Calculations on NiAgCu₆ (Pmm2, no. 25) with DFT-r2SCAN yield a cell volume per atom of 12.1 Å³/atom. With rSCAN, we obtain for NaBrF₂ (P6₃/mmc, no. 194) a cell volume per atom of 17.7 Å³/atom. Calculations on NbOsB (Pbam, no. 55) with DFT-r2SCAN yield a cell volume per atom of 12.3 Å³/atom. Calculations on Ni₂Al (Pnma, no. 62) with DFT-r2SCAN yield a cell volume per atom of 11.2 Å³/atom. Calculations on Ce₃Au₂Bi₂Sb (P6₃/mmc, no. 194) with r2SCAN+rVV10 yield a cell volume per atom of 29.0 Å³/atom. With DFT-r2SCAN, we obtain for LiGdP₂S₆ (P1̄, no. 2) a cell volume per atom of 22.4 Å³/atom. Calculations on scandium(III) telluride (Sc₂Te₃) (Fddd, no. 70) (under 1 GPa pressure) with DFT-r2SCAN yield a cell volume per atom of 29.7 Å³/atom. As measured, Sc2Te3 (Fddd) at ambient pressure has a volume of 29.41 Å³/atom (298 K, diffraction). With r2SCAN+rVV10, we obtain for NaPmMgBr₆ (P3̄1c, no. 163) a cell volume per atom of 30.5 Å³/atom. Calculations on rutile SnO2 (P42/mnm) with PET-OMat-S (machine-learned potential) yield a cell volume per atom of 12.6 Å³/atom. Experiment gives SnO2 (P42/mnm) a volume of 11.97 Å³/atom (diffraction). With DFT-PBEsol, we obtain for Mo4AlS8 (I-4m2) (remark: doubtful: the cell isn't fully relaxed) a cell volume per atom of 17.3 Å³/atom. In experiments on Mo4AlS8 (F-43m), the volume is 17.65 Å³/atom (diffraction). With DFT (LDA), we obtain for MnGa₄ (Im3̄m, no. 229) (under 2 GPa pressure) a cell volume per atom of 16.0 Å³/atom. Calculations on Sr₃Rh₈B₆ (Fmmm, no. 69) with DFT-r2SCAN yield a cell volume per atom of 14.0 Å³/atom. Experimentally, Sr3Rh8B6 (Fmmm) has a volume of 13.92 Å³/atom (diffraction).